Calculated properties

Calculations on cubic sodium tetraselenoantimonate (+1% equibiaxial strain in (001)) with HSE06@PBE yield a computed electronic band gap of 2.0 eV.
With r²SCAN, we obtain for tetragonal In2GaN3 (space group I-4m2) a computed electronic band gap of 0.3 eV.
With GW (G₀W₀@PBE), we obtain for rock-salt rubidium hydride (space group Fm-3m) a computed electronic band gap of 5.2 eV. Experimentally, RbH (Fm-3m) has a band gap of 4.91 eV (powder, optical transmission).
Calculations on rhombohedral Li3Al3Te2O12 (space group R3) with HSE06 yield a computed electronic band gap of 4.2 eV.
Calculations on monoclinic Na2Cu2ZrS4 (space group C2/m) with DD-r2SCANH with spin-orbit coupling yield a computed electronic band gap of 0.8 eV.
With r2SCAN0, we obtain for InGaAs2 (space group P3m1) a computed electronic band gap of 1.0 eV. When Ga0.5In0.5As (alloy, F-43m) is measured, the band gap is 0.75 eV.
Calculations on InAlN2 (space group R3m) (+0.8% biaxial strain in the (0001) plane) with r²SCAN yield a computed electronic band gap of 1.3 eV. When Al0.5In0.5N (alloy, wurtzite, P63mc) is measured, the optical gap is 2.56 eV (film, sputtered on sapphire, degenerate n-type 10^20-10^21 cm-3, Burstein-Moss shifted).
Calculations on hexagonal Sr2PdTiO6 (space group P6_3/mmc) with HSE06 yield a computed electronic band gap of 3.4 eV.